Calculated properties

amorphous Ga19Te54Se27
functional: r2SCAN with HSE06's shift
remark: a learned potential made the glass
refractive index at 1550 nm: 4.117

tetragonal Er2Pd2Pb in P4/mbm
functional: r2SCAN meta-GGA
states at the Fermi level per eV per atom of its element (Er 5d): 0.70
states at the Fermi level per eV per atom of its element (Pd 4d): 0.14
states at the Fermi level per eV per atom of its element (Pb 6s): 0.030
states at the Fermi level per eV per atom of its element (Pb 6p): 0.43

Fd-3m Si(111) on R-3c Ga2O3(0001)
functional: r2SCAN+rVV10
work of separation: 1.68 J/m²
shortest distance across: 1.74 Å
interface dipole: 1.60 eV

orthorhombic Gd4GeO8 in Pnma, at 600 K
functional: r2SCAN meta-GGA
lattice thermal conductivity (a): 1.3 W/(m K)
lattice thermal conductivity (b): 1.7 W/(m K)
lattice thermal conductivity (c): 1.7 W/(m K)

4H-SiC in P63mc, Be on Si's site next to vanadium (V, which isn't a vacancy) on Si's site
functional: HSE06 hybrid DFT
binding energy (positive if they attract) (Be_Si(-1) + V_Si(+1) → Be_Si–V_Si(0)): 0.73 eV
binding energy (positive if they attract) (Be_Si(-1) + V_Si(0) → Be_Si–V_Si(-1)): 1.24 eV
binding energy (positive if they attract) (Be_Si(-2) + V_Si(0) → Be_Si–V_Si(-2)): 0.37 eV

monoclinic Na2Cu2SnS4 in C2/m
functional: r2SCAN meta-GGA
states at the Fermi level per eV per atom of its element (Cu 3d): 0.052
states at the Fermi level per eV per atom of its element (Sn 5s): 0.007
states at the Fermi level per eV per atom of its element (Sn 5p): 0.001
states at the Fermi level per eV per atom of its element (S 3p): 0.039

hexagonal RuB in P-6m2, -1% biaxial strain in the (10-10) plane
functional: SG4
computed band gap: 0.00 eV

tetragonal W2Rh3Zn in P4/mmm
functional: r2SCAN meta-GGA
field gradient Vzz (W): 5.25 ×10²¹ V/m²
field gradient's asymmetry (W): 0.00
field gradient Vzz (Zn): 0.45 ×10²¹ V/m²
field gradient's asymmetry (Zn): 0.00
quadrupole coupling size (Zn): 1.31 MHz
highest NQR line (Zn): 0.394 MHz

amorphous 38.9ZnO·29.2MgO·23.8SnO2·8.1In2O3
functional: r2SCAN+rVV10
remark: a learned potential made the glass; this method failed its lab check; its conductivities tend to be low
Allen-Feldman thermal conductivity (100 K): 0.438 W/(m K)
Allen-Feldman thermal conductivity (150 K): 0.592 W/(m K)
Allen-Feldman thermal conductivity (200 K): 0.699 W/(m K)
Allen-Feldman thermal conductivity (250 K): 0.773 W/(m K)
Allen-Feldman thermal conductivity (400 K): 0.885 W/(m K)
Allen-Feldman thermal conductivity (500 K): 0.918 W/(m K)

delafossite CuCrO2
functional: r2SCAN+U
volume: 10.9 Å³ per atom
measured: volume 10.91 Å³/atom (diffraction)

Ti2O3(01-12) (R-3c) with a Hf5Ge3(10-10) (P6_3/mcm) overlayer
functional: r2SCAN+rVV10
work of separation: 2.68 J/m²
shortest distance across: 2.05 Å
contact potential: 0.93 eV

cubic Ag3AuSeS in I2_13
functional: r2SCAN shifted to the HSE06 gap
direct absorption at 589 nm: 19 per μm
efficiency of an ideal solar cell 0.5 μm thick by direct absorption: 27.4 %